DFT results

NaAuS (Ccce); r2SCAN meta-GGA; theoretical least direct gap with spin-orbit coupling 2.60 eV
Hf5S5Se3Te2 (Cm), neutral Te on the Se site (site 3 of 3), vs. pure elements, 30 atoms/cell; r2SCAN meta-GGA (remark: doubtful: it includes the strain energy of another functional's geometry); defect formation energy 0.96 eV
Br6K2Th (P-31m), uniaxial strain ∥ [11-20]: -2%; PET-OMat-S+D3(BJ) (machine-learned potential); volume 39.1 Å³ per atom
Mn3Rb2S4 (Ibam), at 300 kelvin; r2SCAN+rVV10; median free path (heat carriers) 17 nm; median speed (heat carriers) 2.0 km/s; median lifetime (heat carriers) 8.1 ps
InPdRhY (F-43m); PET-OMat-S (machine-learned potential); lowest optical phonon at the zone centre (negative if imaginary) 89.43 cm⁻¹
MgO3Zn2 (Imm2), Cr dopant on a Mg site; HSE06 hybrid DFT (remark: further charges may be stable); transition level above valence band (+2/+1) 1.57 eV; transition level below conduction band (+2/+1) 1.63 eV; transition level above valence band (+1/0) 3.03 eV; transition level below conduction band (+1/0) 0.18 eV
α-Ga4GeO8; r2SCAN meta-GGA; volume 10.9 Å³ per atom [experiment: volume = 10.84 Å³/atom (diffraction)]
Pb5SSe3Te (I4mm), uniaxial strain ∥ [001]: -2.25%; DFT (PBEsol); volume 28.5 Å³ per atom
Mo6SrTe8 (R-3); r2SCAN+rVV10; nearest neighbours (Mo–Mo) 2.69 Å; nearest neighbours (Mo–Te) 2.69 Å; nearest neighbours (Sr–Te) 3.14 Å
GaPTe2Y4 (P2/m); r2SCAN+rVV10; shear modulus 42.1 GPa; Young's modulus 105 GPa; Poisson ratio 0.25; density 5.55 g/cm³; hydrostatic bulk modulus 68.7 GPa; universal anisotropy index 1.1
BaCa2O3 (Immm); MACE-MPA-0 (machine-learned potential); lowest optical phonon at the zone centre (negative if imaginary) -94.66 cm⁻¹
F2K3NaO6P2 (P-3m1), electron carriers; r2SCAN + SOC; highest power factor over relaxation time (300 K) 3.1 ×10¹⁰ W/(m K² s); highest power factor over relaxation time (600 K) 8.5 ×10¹⁰ W/(m K² s); highest power factor over relaxation time (900 K) 16 ×10¹⁰ W/(m K² s)
Zr4BiSbAs2 (P-6m2); r2SCAN meta-GGA; unscreened plasma energy of free electrons 2.36 eV; least unscreened plasma energy over polarisations 1.99 eV; lowest plasmon 17.71 eV; sunlight absorbed by an opaque piece 48 %; daylight through a 10 nm film 26 %; width of hyperbolic range 0.00 eV
CuTe8V4 (F-43m); mBEEF (remark: doubtful: it includes the strain energy of another functional's geometry); energy of formation -0.44 eV per atom
CsNdS2 (P63/mmc); r2SCAN+rVV10; electrons per atom (filled shells, Cs 5p) 6.0; band centre from the valence band top (filled shells, Cs 5p) -7.69 eV; electrons per atom (filled shells, Nd 5d) 1.8; electrons per atom (filled shells, S 3p) 4.9; band centre from the valence band top (filled shells, S 3p) -1.13 eV
zinc germanium phosphide (ZnGeP2) (P-4m2); r2SCAN meta-GGA; energy of formation -0.26 eV per atom [experiment: ZnGeP2 (I-42d): formation enthalpy = -96.7 kJ/mol, or -0.251 eV/atom]
BiIn2O6Sb (Pmn21), [001] axis strained by +2%, remaining dimensions unchanged; DD-RSH-CAM+SOC; theoretical smallest direct gap 3.492 eV
BaBe2N2 (I4/mcm), at 600 kelvin; r2SCAN meta-GGA; median speed (heat carriers along the best direction) 4.1 km/s; median lifetime (heat carriers along the best direction) 1.0 ps
olivine-type GeMg2S4, Mg on the Ge site, optimal growth conditions for forming the defect; r2SCAN with HSE06 band edges (remark: further charges may be stable); formation energy with Fermi level at valence band top (charge +2) 0.52 eV; formation energy with Fermi level at valence band top (charge +1) 2.07 eV; formation energy with Fermi level at valence band top (charge 0) 2.77 eV; formation energy with Fermi level at valence band top (charge -1) 3.81 eV; formation energy with Fermi level at valence band top (charge -2) 5.21 eV
F2OPu (C2/c); r2SCAN shifted to the HSE06 gap; refractive index at long wavelengths 1.90; electronic permittivity 3.62; refractive index at 589 nm 2.02; birefringence at long wavelengths 0.361; birefringence at 589 nm 0.498; Abbe number 7.4
YFe3Ir2 (P6/mmm); r2SCAN meta-GGA; energy of formation -0.28 eV per atom
Co13Ni10B6 (Fm-3m); r2SCAN meta-GGA; energy of formation -0.11 eV per atom
CaFeMnSi2(100) slab (I-4m2), 7.7 Å thin film; MACE-MPA-0 (machine-learned potential); surface energy 1.51 J/m²
SbYZr (P4/nmm); HSE06 hybrid DFT; lowest optical phonon at the zone centre (negative if imaginary) 91.18 cm⁻¹
Mg2Sb3Sr2 (C2/m); r2SCAN+rVV10; elastic constant (C46) -2.3 GPa
As3Fe5Sb (Imm2), sheared by +6.75% between the [001] and [100] axes; PET-OMat-S (machine-learned potential); energy relative to the unstrained cell 13.73 meV/atom; shear stress 4.505 GPa
NbPdV (P-1); r2SCAN meta-GGA; absorption of a small sphere in water (400 to 700 nm) 11 μm²/μm³; absorption of a small sphere in water (700 to 1350 nm) 3.5 μm²/μm³
BaCd2SrZn2 (P-3m1); PET-OMAD-S (machine-learned potential); lowest optical phonon at the zone centre (negative if imaginary) 56.34 cm⁻¹
MnTi2V3 (R-3m); r2SCAN meta-GGA; nearest neighbours (V–Mn) 2.39 Å; nearest neighbours (Ti–V) 2.77 Å
C4Hf3NbTa4 (P1); DFT (PBEsol); energy of formation -0.64 eV per atom
Co2Mn3S8 (C2/m); r2SCAN shifted to the HSE06 gap; refractive index at long wavelengths 3.73; electronic permittivity 13.9; refractive index at 589 nm 3.90; birefringence at long wavelengths 0.749; birefringence at 589 nm 0.723; onset of direct absorption at 1 per μm 1.32 eV
IrMn3Ta2 (R-3m); r2SCAN meta-GGA; states at the Fermi level per eV per atom of its element (Ta 5d) 1.06; states at the Fermi level per eV per atom of its element (Mn 3d) 0.66; states at the Fermi level per eV per atom of its element (Ir 5d) 0.31